In experiments on Be (P63/mmc), the volume is 8.11 Å³/atom (diffraction). PBEsol predicts that hexagonal Be (No. 194) has an atomic volume of 7.8 Å³ per atom.